Task: estimate the r2SCAN+rVV10 result for amorphous La20.3Hf10.8Ba10.4O50.9N7.6 (remark: a learned potential made the glass).
Answer: mean Born charge (Ba) 2.75 e, mean Born charge (Hf) 4.22 e, mean Born charge (La) 4.01 e, mean Born charge (N) -3.06 e and mean Born charge (O) -2.59 e

Task: estimate the vdW-DF3-opt2 result for wolframite nickel tungsten oxide (remark: in its own antiferromagnetic order).
Answer: magnetic moment 0.00 μB per atom

Task: estimate the r2SCAN+U+rVV10 result for Cl5FeGa in C2/c.
Answer: electron mass (along b) 8.0 m_e, electron mass (at 4° from the normal to the bc plane) 8.4 m_e and electron mass (at 4° from c) 14 m_e

Q: What does DFT (r2SCAN) give for In14K3Mg20 in Pm-3m?
A: The field gradient Vzz (K) is 0.40 ×10²¹ V/m², the field gradient's asymmetry (K) is 0.00, the quadrupole coupling size (K) is 0.587 MHz and the highest NQR line (K) is 0.293 MHz.

Task: estimate the DFT (r2SCAN) result for the 193Ir Mössbauer spectrum of IrRhRuV in Pmmm.
Answer: isomer shift against Ir metal (Ir) 1.31 mm/s

Task: estimate the r2SCAN+U result for CoO4Sr2 in Cmce.
Answer: Curie Weiss temperature 288 K

Q: What does r2SCAN + SOC give for BCoPd in Fdd2?
A: The orbital moments (spins along a, Co) is 0.025 μB, the orbital moments (spins along a, Pd) is 0.001 μB and the orbital moments (spins along b, Pd) is 0.004 μB.

Task: estimate the MS2 result for Y2PtAl3 in R-3m.
Answer: density of states within about 0.2 eV of the Fermi level 0.575 states/eV per atom

Task: estimate the DFT (r2SCAN) result for ordered BeSn0.5Si0.5As2 in I-4 (at 600 K).
Answer: median free path (heat carriers) 140 nm, median speed (heat carriers) 2.7 km/s and median lifetime (heat carriers) 49 ps

When CoFe0.5Al0.5 (Pm-3m) is measured, the ordered moment is 2.68 μB (film, 10 nm, for Fe, 300 K, XMCD sum rules).
Task: estimate the TM result for Co2FeAl in Fm-3m (+2.4% biaxial strain in the (110) plane).
Answer: density of states within about 0.2 eV of the Fermi level 0.220 states/eV per atom, mean Fermi velocity 7.155 10⁵ m/s, spin polarisation near the Fermi level 91.22 % and largest spin moment on one atom 2.759 μB

Q: What does DFT (r2SCAN) give for Fe2Rh in Cmmm?
A: The field gradient Vzz (Rh) is -0.49 ×10²¹ V/m² and the field gradient's asymmetry (Rh) is 0.92.

Task: estimate the r2SCAN shifted to the HSE06 gap result for RbK2YbV2O8 in P-3m1.
Answer: refractive index at 589 nm (across c) 1.72 and refractive index at 589 nm (along c) 1.76

Task: estimate the DFT (r2SCAN) result for La3N5O2Ta2 in I4/mmm.
Answer: energy above hull 24 meV/atom, cohesive energy 6.92 eV/atom, density 8.55 g/cm³ and formation energy with spin-orbit coupling -2.145 eV/atom

Q: What does DFT (r2SCAN) give for Rb3NpO4(OH)2·3H2O in C2/c?
A: The energy above hull is 0.0 meV/atom, the cohesive energy is 4.08 eV/atom, the density is 4.08 g/cm³ and the formation energy with spin-orbit coupling is -1.674 eV/atom.

Q: What does DFT (r2SCAN) give for a (111) slab of NScZr3 in Pm-3m (ScZr3 termination above N)?
A: The work function is 4.11 eV.

Q: What does r2SCAN + SOC give for conduction electrons in AgBO4Zn2 in I-42m (remark: The undoped crystal's own electrons and holes change the coefficient by 10 μV/K or more up to 10¹⁸ per cm³ at 900 K, and the second set's often at heavier doping and lower temperature too. Those values hang on the gap, and on giving electrons and holes the same relaxation time. r2SCAN usually makes a gap too narrow. HSE06 gives these bands a gap of 2.09 eV)?
A: The highest power factor over relaxation time (300 K) is 2.3 ×10¹⁰ W/(m K² s), the highest power factor over relaxation time (600 K) is 6.2 ×10¹⁰ W/(m K² s) and the highest power factor over relaxation time (900 K) is 11 ×10¹⁰ W/(m K² s).